Calculated properties

With r2SCAN with independent particles and HSE06's gap, where absorption reaches 1 per μm, we obtain for spinel Si3N4 (single point on the r2SCAN geometry) a calculated optical gap of 5.89 eV. When it is measured, the band gap is 5.05 eV.
Calculations on monoclinic Cu2GeS3 (single point on the r2SCAN geometry) with r2SCAN with independent particles and HSE06's gap, where absorption reaches 1 per μm yield a calculated optical gap of 1.24 eV. In the lab, it shows a band gap of 1.59 eV (exciton photoluminescence).